Calculated properties

We ran r²SCAN on ZrGe in Pnma (at 300 K) (remark: metallic, and in good metals electrons carry most of the heat; the lattice part leaves out scattering by electrons, so may be too high) and found that its κel at 300 K from the Wiedemann–Franz relation is 27 W/(m·K), its κL,a is 19 W/(m·K), its κL along b is 22 W/(m·K) and its lattice thermal conductivity κl in the c direction is 12 W/(m·K).
We ran r2SCAN+rVV10 on a-Ta0.56W0.25Ge0.19Ox (remark: a learned potential made the glass; this method failed its lab check; its conductivities tend to be low) and found that its thermal conductivity at 300 K from Allen-Feldman theory is 0.573 W/(m·K) and its thermal diffusivity κ/(ρc) at 300 K is 0.284 mm²/s.
We ran r2SCAN+SOC on Sm3TlC in Pm-3m (remark: The undoped crystal's own electrons and holes change the coefficient by 10 μV/K or more up to 10²⁰ per cm³ at 300 K, up to 10²¹ at 600 K and up to 10²¹ at 900 K, and the second set's often at heavier doping and lower temperature too. Those values hang on the overlap, and on giving electrons and holes the same relaxation time. r2SCAN can close a real gap. In the DFT code and without spin-orbit coupling, HSE06 gives these bands no gap) and found that its Seebeck coefficient S (undoped, DOS scattering, 300 K) is 2 uV/K, its Seebeck coefficient S (undoped, DOS scattering, 600 K) is -12 uV/K and its Seebeck coefficient S (undoped, DOS scattering, 900 K) is -32 uV/K.
When AlNbO4 in I4_1md, #109 (300 K) is calculated with r²SCAN, the volumetric heat capacity at constant volume is 2.87 MJ/(m³ K) and the 100 × F_cubic/F_harmonic at classical thermal displacements is 13.
We ran r²SCAN on U2Ni2Sn in P4/mbm, #127 and found that its density of states within about 0.2 eV of the Fermi energy is 1.095 states/eV per atom, its spin polarization near the Fermi level is 54.09 % and its largest atomic spin magnetic moment is 0.935 Bohr magnetons.
We ran r2SCAN+D4 on H2S in Pbcm and found that its mean atomic volume is 14.4 Å3/atom. When H2S (P42) is measured, the volume is 15.50 Å³/atom (diffraction).
When Ga3AlSb4 in Amm2 is calculated with GGA-PBEsol, the mean atomic volume is 28.7 Å3/atom.
When Ga2TaAsO8 in Cmmm is calculated with DSH+SOC, the computed energy band gap is 4.10 eV.